First-principles data

Formula & Functional & Sommerfeld coefficient γ in r2SCAN [mJ/(mol K²)] & measured \\
\hline
trigonal iridium ditelluride & r2SCAN with the coupling to phonons & 8.31 & IrTe2 (C2/m): Sommerfeld coefficient = 1.8 mJ/(mol K²) (at low temperatures, from the heat capacity, on a polycrystal) \\